First-principles data

LDA (VWN) predicts that a 2D sheet of InP in #129 (4-layer) (remark: doubtful: it includes the strain energy of another functional's geometry) has an energy of cleavage of 0.65 J m⁻².

LDA predicts that the high-k/metal gate stack of TiC over 1.8 nm HfO2 over 0.74 nm SiO2 with 3 N incorporated in the oxygen plane has a gate threshold voltage of -0.148 V, a channel charge Q_ch/q of 13.2 10¹²/cm², an EWF of 4.06 eV and a work of separation per unit area of 7.62 J m⁻².

DFT (PBEsol) gives wurtzite InN in P63mc (+0.5% uniaxial strain along [0001]) a bulk modulus K of 134 GPa. Experimentally, unstrained InN (wurtzite, P63mc) has a bulk modulus of 126 GPa.

DFT (PBEsol) gives rock-salt TiC in #225 (under 6 GPa) an average DOS within approximately ±0.2 eV of the Fermi level of 0.148 states/eV per atom, a direction-averaged Drude plasma frequency of 3.595 eV and a ⟨ρλ⟩ (orientational average) of 23.94 10⁻¹⁶ Ω m².

DFT (PBEsol) predicts that scheelite-type NaO4I in I41/a has a calculated direct band gap of 1.850 eV.

DFT (r2SCAN) gives zinc-blende ZnO (-1% biaxial strain parallel to (001)) an average electron effective mass of 0.18 m0. Measurements on unstrained ZnO (phase not stated) find an electron mass of 0.27 m_e (4 K).

r2SCAN, of the electrons alone predicts that BaTi2O5 in C2 has an index of refraction of 2.210 and a birefringence magnitude of 0.064.

r2SCAN+rVV10 predicts that Lu4PbC2Sb in #194 has a current spin polarization P (majority minus minority) of 0.0 %, an RMS Fermi velocity v_F,rms of 8.47 10⁵ m/s, a smallest principal plasma frequency of 0.25 eV, a resistivity–MFP product of 23.5 10⁻¹⁶ Ω m², a (ρλ)_min (best transport axis) of 15.7 10⁻¹⁶ Ω m² and a largest principal value of the plasma frequency tensor of 5.50 eV.

DFT (r2SCAN) predicts that Ti2PtPdSi2 in #31 ([001] axis strained uniaxially by -1.2%) has a calculated energy gap of 0.00 eV.

r2SCAN+rVV10 gives La2Ir2I in P-6m2 a net spin moment of 0.00 μB/atom.

DFT (PBE) gives layered alpha-LiAlO2 (under 1.5 GPa) a volume of 8.2 A^3/atom. As measured, LiAlO2 (P41212) at ambient pressure has a volume of 10.52 Å³/atom (diffraction).

hybrid DFT (HSE06) gives K4Na5Lu9O18 in #157 a calculated energy gap of 5.45 eV.

DFT (PBEsol) predicts that cubic Laves phase YAl2 has an average DOS within approximately ±0.2 eV of the Fermi level of 0.598 states/eV per atom, a direction-averaged Drude plasma frequency of 3.500 eV and a ⟨ρλ⟩ (orientational average) of 17.40 10⁻¹⁶ Ω m².

DFT (PBE) predicts that OsRe2S4Cl2 in #12 has a volume of 30.9 A^3/atom.

DFT (r2SCAN) predicts that ZnGa2SiN4 in #121 has an average electron effective mass of 0.26 m0.

r2SCAN+rVV10 gives Ca2ReO5(CN) in #1 a net spin moment of 0.00 μB/atom.

DFT (PBEsol) predicts that RhPdPbSb in #156 has a volume of 20.1 A^3/atom.

DFT (PBE) predicts that RbAlO2 in #64 has a net spin moment of 0.00 μB/atom.

DFT (r2SCAN) gives vacancy-ordered double perovskite Rb2ZrCl6 in Fm-3m (remark: doubtful) a reciprocal of the direction-averaged inverse hole effective mass of 1.665 m0.

DFT (r2SCAN) gives V5Te4 in #12 a calculated energy gap of 0.00 eV.

DFT (PBEsol) predicts that Na3AsS4 in #114 has a ρ of 2.63 g/cm³.

LDA against the same mixture gives YBeScO4 in #62 (compare: mixture) an E(compound) − E(competing-phase mixture) in DFT-LDA of 31 meV/atom.

DFT (r2SCAN) gives CH6B6As in #164 a net spin moment of 0.00 μB/atom.

DFT (PBE) gives Ta2Ru3RhB4 in #1 a net spin moment of 0.00 μB/atom.